Calculated properties

[LDA (VWN)] V-Ru-Zn compound VRu2Zn (Immm, #71): density of states within about 0.4 eV of the Fermi level = 0.832 states/eV per atom
[CHGNet 0.3.0 (machine-learned potential)] rock salt zirconium carbide, under uniaxial strain of +1% in the [111] direction: volume = 13.2 Å³/atom; vs measured: unstrained ZrC (Fm-3m): volume 12.98 Å³/atom (298 K, diffraction)